Calculated properties

Pb3CdRu4O14 (R-3m) by r²SCAN => mean atomic volume 12.3 Å3/atom
In2AlAsSb2 (I-4m2) by GGA-PBEsol => mean atomic volume 30.6 Å3/atom
intermetallic CsKIn3 (I4/mmm, no. 139) by GGA-PBEsol => mean atomic volume 37.4 Å3/atom
intermetallic NiAu5Zn4 (P4/mmm, no. 123) by r²SCAN => mean atomic volume 15.2 Å3/atom
LiSm2IrO6 (P21/c) by r²SCAN => mean atomic volume 11.7 Å3/atom [measured: volume 11.79 Å³/atom (diffraction)]
platinum sulfide (PtS2) (Fd-3m, no. 227) by r²SCAN => mean atomic volume 20.8 Å3/atom [measured: PtS2 (P-3m1): volume 18.26 Å³/atom (diffraction)]
Cd4Se3Te (Pmmm) by GGA-PBEsol => mean atomic volume 23.5 Å3/atom
ScGaB2O6 (R-3, no. 148) by SevenNet-0 (machine-learned potential) => mean atomic volume 9.6 Å3/atom
Sn4Si3C (P3m1, no. 156), biaxial ε_∥ = +1.5%, (0001) plane by GFN1-xTB (tight binding) => mean atomic volume 23.7 Å3/atom
neodymium copper germanide (Nd3Cu4Ge4) (Immm, no. 71) by r²SCAN => mean atomic volume 18.8 Å3/atom
Cs3NaSe2 (Ibam) by r²SCAN+rVV10 => mean atomic volume 39.7 Å3/atom
LiFeMoO4Cl (P21/m) by r²SCAN+U => mean atomic volume 15.4 Å3/atom [measured: volume 15.05 Å³/atom (diffraction)]
Sr3Si2O7 (I4/mmm) by SevenNet-0 (machine-learned potential) => mean atomic volume 11.4 Å3/atom
barium yttrium sulfide (Ba2Y2S5) (C2/m, no. 12) by r²SCAN => mean atomic volume 28.2 Å3/atom
Li3NbSe2Te2 (Cmm2) by HSE => mean atomic volume 33.6 Å3/atom
chalcopyrite AgInS2 (I-42d) by GGA-PBEsol => mean atomic volume 23.9 Å3/atom [measured: volume 24.16 Å³/atom (diffraction)]
intermetallic Nb3Mo2Rh (Cmmm, no. 65) by r²SCAN => mean atomic volume 16.4 Å3/atom
AgV3O8 (P-3m1) by r²SCAN => mean atomic volume 13.6 Å3/atom
intermetallic NbSn (I4/mmm, no. 139), uniaxial strain ∥ [001]: +0.8% by SevenNet-0 (machine-learned potential) => mean atomic volume 23.5 Å3/atom
C14H14N4O2 (P21/c) by r²SCAN+rVV10 => mean atomic volume 8.9 Å3/atom
ZnSi2O5 (Cccm, no. 66) by r²SCAN => mean atomic volume 14.5 Å3/atom
Zr2Ag2Zn15 (R-3m) by r²SCAN => mean atomic volume 15.0 Å3/atom
K2NaTlO3 (P21/c) by r²SCAN => mean atomic volume 18.7 Å3/atom
intermetallic NaBa2Ag2 (P4/mbm, no. 127) by r²SCAN => mean atomic volume 36.4 Å3/atom